DFT results

1. Ga2AlN3 (space group P3m1), +1% biaxial strain in the (0001) plane: r²SCAN volume 11 Å³ per atom
2. SiC (space group P3m1), +1.5% biaxial strain in the (0001) plane: PBE0@PBE calculated direct gap Eg,dir 4.037 eV [expt.: unstrained SiC (cubic, F-43m): smallest direct gap 6.0 eV (300 K)]
3. BeTe (space group F-43m), +3.6% biaxial strain in the (110) plane, other dimensions held: PBEsol total energy per atom referenced to zero strain 23.82 meV per atom, mean biaxial stress (tension positive) 4.679 GPa
4. Sr2Bi2O3S2 (space group C2, monoclinic): HSE06 calculated Eg 2.5 eV
5. vanadium arsenide (space group P63/mmc, hexagonal): LDA N(E) within ~0.2 eV of EF 0.664 states/eV per atom, average vF 2.183 10⁵ m/s
6. GeRuTe (space group P21/c, monoclinic): HSE06 calculated smallest direct band-gap energy Eg,dir 1.00 eV
7. GaAl2AsSb2 (space group Cm, monoclinic): r²SCAN calculated direct gap Eg,dir 1.354 eV
8. macedonite (lead titanate): HSE06 calculated Eg 2.9 eV
9. SrInSn2 (space group I4/mcm, tetragonal): r²SCAN+rVV10 volume 29 Å³ per atom
10. LuBeAlC2 (space group P3m1, trigonal): r²SCAN+rVV10 electron density-of-states effective mass 1.95 m0, lightest principal electron mass 0.27 m0, heaviest principal electron mass 4.93 m0, splitting between the lowest and next conduction bands at the conduction band minimum 4.63 eV, hole density-of-states effective mass 1.11 m0, hole effective mass in the lightest direction 0.51 m0
11. wurtz-stannite Li2CdGeO4: G0W0 with spin-orbit coupling calculated Eg 5.0 eV
12. Mg2CdZnS4 (space group P4mm, tetragonal): HSE06@PBE calculated direct gap Eg,dir 2.252 eV
13. ZrSSe (space group P3m1, trigonal), ultrathin sheet, 2 layers thick: PET-OMAD-S+D3(BJ) (machine-learned potential) cleavage energy Ecl 0.7 J/m2
14. Sr2MnMoO6 (space group I4/mmm, tetragonal): r²SCAN magnetic moment per atom 0.3 μB per atom
15. Mg5Ga3 (space group C2/m, monoclinic): r²SCAN average interband ε2 from 800 to 2500 nm 62.8, volume-normalized absorption cross-section of a small spherical particle in water, averaged over λ = 700–1350 nm 2.4 μm² per μm³, volume-normalized absorption cross-section of a small spherical particle in water, averaged over λ = 400–700 nm 8.9 μm² per μm³
16. CrSiP2N6 (space group Cm, monoclinic): r²SCAN ΔHf -0.6 eV/atom
17. Os2OCl8 (space group P-1, triclinic): r²SCAN+rVV10 energy of the lowest non-ferromagnetic order relative to the ferromagnetic state -142 meV per magnetic atom
18. L12 NbIr3: PBEsol B0 346 GPa
19. SrYSi4N7 (space group P63mc, hexagonal): r²SCAN ρ_calc 4.18 g cm⁻³, energy above the lowest-energy combination of other phases -3 meV per atom, cohesive energy Ec 5.94 eV/atom
20. potassium sodium niobate (space group R3, rhombohedral): r²SCAN+rVV10 k²_max (thickness-shear mode) 84.3 %
21. TaW (space group P4/nmm, tetragonal): PBEsol volume 17 Å³ per atom
22. MgMnFeCl6 (space group Pnn2): r²SCAN+U (remark: the magnetic order is undecided) magnetic moment per atom 0.0 μB per atom
23. InI (space group Cmcm), at 4 GPa: LDA volume 29 Å³ per atom [expt.: InI (Cmcm) at ambient pressure: volume 37.35 Å³/atom (diffraction)]
24. KCr3Se2S3 (space group C2/m, monoclinic): r²SCAN calculated smallest direct band-gap energy Eg,dir 0.27 eV